Simulation summary

ordered Cs₀.₅Li₀.₅BeI₂Cl (P1, #1) | r2SCAN+rVV10 | volume 32.1 Å³/atom
LaY₄Bi₅ intermetallic (Immm, #71) | r2SCAN+rVV10 | volume 32.2 Å³/atom
lithium rhenium sulfide (Li₂ReS₃) (R-3c, #167) | DFT (PBEsol) | volume 14.3 Å³/atom
Mo3SSe4Te (Cm) | PET-OMat-S+D3(BJ) (machine-learned potential) | volume 20.2 Å³/atom
calcium tin selenide (Ca₂SnSe₃) (P-3m1, #164) | HSE06 hybrid DFT | volume 26.9 Å³/atom
Pb1 S1 Se1 Sn1 (R3m, #160) | optB86b-vdW | volume 26.7 Å³/atom
Na2CrTiSe4 (P2/m) | r2SCAN meta-GGA | volume 21.2 Å³/atom
SrPd3Au2 (P6/mmm) | r2SCAN meta-GGA | volume 19.7 Å³/atom
hafnium tantalum tungsten silicide (Hf₂TaWSi₂) (Pmn2₁, #31), 2 + 2 superlattice | AM05 | volume 16.6 Å³/atom
Ag1 B1 Ge1 Se4 (I-4, #82) | WC | volume 23.5 Å³/atom
Ba2 N1 Ni1 Sb1 (P4/mmm, #123) | r2SCAN+rVV10 | volume 25.6 Å³/atom
C5H7I3N2 (P-1) | r2SCAN+rVV10 | volume 15.7 Å³/atom; vs expt.: volume 15.87 Å³/atom (100 K, diffraction)
Ag2 I6 Te1 (R-3, #148) | r2SCAN+D3(BJ) | volume 35.7 Å³/atom
YCdCu intermetallic (I4mm, #107) | r2SCAN-L | volume 20.9 Å³/atom
rubidium copper manganese bromide (RbCuMnBr₆) (C2, #5) | r2SCAN+U+rVV10 | volume 32.3 Å³/atom
In1 P1 S2 Se2 (P2₁, #4) | HSE06+D3 | volume 24.8 Å³/atom
TiAg₃Zn₁₂ intermetallic (P4/mmm, #123) | r2SCAN meta-GGA | volume 14.8 Å³/atom
ordered Sn₀.₅Ge₀.₅SSe (C2, #5) | DFT (PBEsol) | volume 24.5 Å³/atom
Zr3Pd4Zn4 (Immm) | r2SCAN meta-GGA | volume 16.4 Å³/atom
Hf₂Mn₃Ga intermetallic (R-3m, #166) | r2SCAN meta-GGA | volume 16.2 Å³/atom
barium terbium sulfide (BaTb₂S₄) (Pnma, #62) | r2SCAN meta-GGA | volume 26.0 Å³/atom
As1 Au1 F6 (Fm-3m, #225) | vdW-DF3-opt1 | volume 18.1 Å³/atom
ordered LaZn₀.₅Cd₁.₅ (P-6m2, #187) | HSE06 hybrid DFT | volume 26.3 Å³/atom
platinum germanide (PtGe₂) (Cmce, #64) | r2SCAN meta-GGA | volume 17.5 Å³/atom; vs expt.: PtGe2 (Pnnm): volume 17.39 Å³/atom (diffraction)